DFT results

Q: What does r2SCAN shifted to the HSE06 gap with spin–orbit coupling give for BiSnSbO6 [P-31c]?
A: The refractive index in the long-wavelength limit is 2.14, the high-frequency dielectric constant ε∞ is 4.60, the refractive index at 589 nm is 2.23, the Δn(λ → ∞) is 0.014, the refractive-index anisotropy at 589 nm is 0.005 and the Abbe's number is 17.

Q: What does revPBE give for monoclinic LiYbW2O8 [P2/c]?
A: The enthalpy of formation is -2.26 eV atom⁻¹.

Q: What does DFT (r2SCAN) give for tetragonal MoMn2Pt9 [P4/mmm]?
A: The electronic density of states N(EF) with SO coupling is 0.74 per eV per atom.

Q: What does DFT (r2SCAN) give for tetragonal ordered Ni2Ge0.5Si0.5 [P4mm]?
A: The enthalpy of formation is -0.35 eV atom⁻¹.

Task: estimate the DFT (PBEsol) result for rhombohedral La3Ge2 [R-3].
Answer: average volume per atom 29.1 Å3/atom

Q: What does r2SCAN+rVV10 give for the orthorhombic ScGe(001)/hexagonal GaN(10-10) interface (remark: this method failed a lab check: work of separation)?
A: The work per unit area to separate the interface into two free surfaces is 2.01 J/m^2.

Task: estimate the r2SCAN+rVV10 result for 1T-TiSe2 [P-3m1].
Answer: ratio of bulk modulus to shear modulus 1.46, longitudinal wave velocity 3.69 km/s, S-wave velocity VS 2.21 km/s, mean sound velocity vm 2.44 km/s, θD 260 K and minimum lattice thermal conductivity 0.57 W m-1 K-1
When it is measured, the Debye temperature is 209 K (hexagonal layered, charge density wave state, ceramic, calorimetric, low-temperature heat capacity fit).

Task: estimate the DFT (r2SCAN) result for tetragonal Li3AuO3 [P4_2/mnm].
Answer: high-frequency dielectric constant ε∞ 4.04, ionic dielectric constant ε_ion 8.27, refractive index 2.01, Δn 0.359, below-gap reflectance 0.112 and optical polarizability 8.87 Å³ per formula unit

Task: estimate the DFT (r2SCAN) result for orthorhombic La3HfN4 [Cmmm].
Answer: Vzz at the Hf nucleus -19.9 ×10²¹ V/m², η of the EFG at Hf 0.41, Hf quadrupolar coupling magnitude 1619 MHz and highest-frequency Hf NQR line 341 MHz

Task: estimate the DFT (r2SCAN) result for tetragonal NiAuAl [I4mm].
Answer: λ at the reflectance dip 480 nm and reflectance at the dip 38 %

Task: estimate the DFT (r2SCAN) result for orthorhombic La3ReO8 [Cmcm].
Answer: enthalpy of formation -3.09 eV atom⁻¹

Q: What does HSE06 with spin–orbit coupling give for electrons in Hg2SnSiP4 [I-4]?
A: The peak thermoelectric power factor per relaxation time at 300 K for a thermopower magnitude of 100 μV/K or more is 1.1 ×10¹⁰ W/(m K² s) and the peak thermoelectric power factor per relaxation time at 600 K for a thermopower magnitude of 100 μV/K or more is 3.7 ×10¹⁰ W/(m K² s).

Q: What does r2SCAN+rVV10 give for trigonal InAlSn3N4 [P3m1]?
A: The density is 5.21 g/cm3, the decomposition energy ΔEd (compound minus competing phases) is 80 meV atom⁻¹, the atomization energy per atom is 4.33 eV atom⁻¹ and the DOS at EF is 0.19 per eV per atom.

Q: What does r2SCAN+rVV10 give for triclinic PtAu2F8 [P-1]?
A: The rigidity modulus is 19.3 GPa, the elastic modulus (E) is 50.8 GPa, the Poisson's ratio (μ) is 0.31, the density is 8.12 g/cm3, the bulk modulus is 42.3 GPa and the universal elastic anisotropy index is 1.6.

Task: estimate the DFT (r2SCAN) result for CuAu5Si [P4/mmm].
Answer: partial DOS of Cu 3d states at EF per eV and Cu atom 0.11, partial DOS of Au 5d states at EF per eV and Au atom 0.11 and partial DOS of Si 3p states at EF per eV and Si atom 0.48

Task: estimate the DFT (r2SCAN) result for Ca3AgO4 [Cmmm].
Answer: average volume per atom 13.5 Å3/atom

Q: What does PBE+U give for spinel cobaltosic oxide?
A: The isotropic shear modulus is 84.2 GPa, the aggregate Young's modulus is 222 GPa, the isotropic Poisson's ratio is 0.316, the elastic constant C11 is 285 GPa, the elastic constant C12 is 159 GPa and the elastic constant C13 is 159 GPa.
Experiment gives it a shear modulus of 83.7 GPa (polycrystal, 295 K, resonant ultrasound spectroscopy), a Young's modulus of 219 GPa (polycrystal, 295 K, resonant ultrasound spectroscopy) and a Poisson's ratio of 0.308 (polycrystal, 295 K, resonant ultrasound spectroscopy).

Q: What does r2SCAN+rVV10 give for a monoclinic lead(II) zirconate(100) slab [P2_1/c] (13.9 Å thick film)?
A: The conduction band minimum below the vacuum level is 2.15 eV.

Task: estimate the DFT (r2SCAN) result for cubic magnesium dodecaboride [Fm-3m].
Answer: net spin moment 0.00 μB/atom

Task: estimate the DFT (r2SCAN) result for Ca3Ag7Ge4 [Imm2].
Answer: mean net atomic charge of Ca from Bader analysis 1.42 e, mean net atomic charge of Ag from Bader analysis -0.33 e and mean net atomic charge of Ge from Bader analysis -0.49 e

Task: estimate the r2SCAN+rVV10 result for triclinic C10H9ClO2 [P-1].
Answer: Vzz at the Cl nucleus 34.6 ×10²¹ V/m², η of the EFG at Cl 0.16, Cl quadrupolar coupling magnitude 68.3 MHz and highest-frequency Cl NQR line 34.3 MHz

Q: What does DFT (r2SCAN) give for monoclinic Sc6Sb2As3Te [C2/m]?
A: The DOS(EF) is 0.23 per eV per atom.

Q: What does DD-RSH-CAM give for Nb_{Sn} in rhombohedral stannic sulfide [R-3m] (6c lattice site at (0, 0, 0.44) in reduced coordinates)?
A: The transition level ε(1+/0) measured from the VBM is 1.24 eV and the transition level ε(1+/0) measured down from the CBM is 1.41 eV.

Task: estimate the r2SCAN with HSE06 band edges result for S vacancy in AgIn5S8 [F-43m] (site 16e at 0.87 0.87 0.87, in the growth that favours it most) (remark: further charges may be stable).
Answer: ΔHf (EF = E_VBM + Eg/2) -0.42 eV

Q: What does DFT-LDA give for NaIn2GaCl4 [P2/m]?
A: The electron band mass is 0.23 m_e.

Task: estimate the DFT (r2SCAN) result for Ni on Al's site in amorphous Al2O3 (mean over sites, Fermi level at the valence band's top, against fcc Ni and fcc Al) (remark: the same calculation in HSE06 failed its lab check; a learned potential made the glass).
Answer: formation energy in charge state +1 6.03 eV, formation energy in charge state 0 6.10 eV, formation energy in charge state -1 7.34 eV and formation energy in charge state -2 11.66 eV

Q: What does DFT (r2SCAN) give for triclinic GdRuO4 [P-1]?
A: The paramagnetic Curie temperature θp is -69 K.

Task: estimate the hybrid DFT (HSE06) result for cubic Hf3N4 [I-43d].
Answer: calculated band-gap energy 1.93 eV
In experiments on it, the band gap is 1.8 eV (cubic (c-Hf3N4)).

Task: estimate the r2SCAN with HSE06 band edges result for V_{O} in orthorhombic magnesium ditantalate [Pbcn] (position 8d, fractional coordinates 0.08, 0.12, 0.59, growth limit with the lowest E_form for this defect).
Answer: ΔHf (EF = E_VBM + Eg/2) 0.00 eV

Task: estimate the DFT (r2SCAN) result for Sr2Hf3O8 [C2/m] (at 300 K).
Answer: lattice thermal conductivity κL 7.0 W m-1 K-1, kL (no isotope scattering) 7.0 W m-1 K-1, κL at 100 nm grain size 3.9 W m-1 K-1, thermal diffusivity α (lattice only) 3.2 mm²/s, isochoric volumetric heat capacity 2.17 MJ/(m³ K) and anharmonic phonon line width in % of frequency (heat-capacity-weighted average) 1.9

Task: estimate the DFT (PBEsol) result for a neutral Mg vacancy (site 2 of 2) in Mg2FeRh4Ge [P4/mmm] (32-atom cell).
Answer: electronic density of states near the Fermi level (within about 0.4 eV) 0.435 states/eV per atom, near-EF spin polarization 13.41 %, cell spin magnetic moment 17.5 μ_B and maximum local spin moment 3.277 μ_B

Task: estimate the DFT (r2SCAN) result for Sr3MgAl [Cmcm].
Answer: occupation n_3p per Al atom 3.4 and EF-referenced center of mass of the occupied Al 3p partial DOS -0.92 eV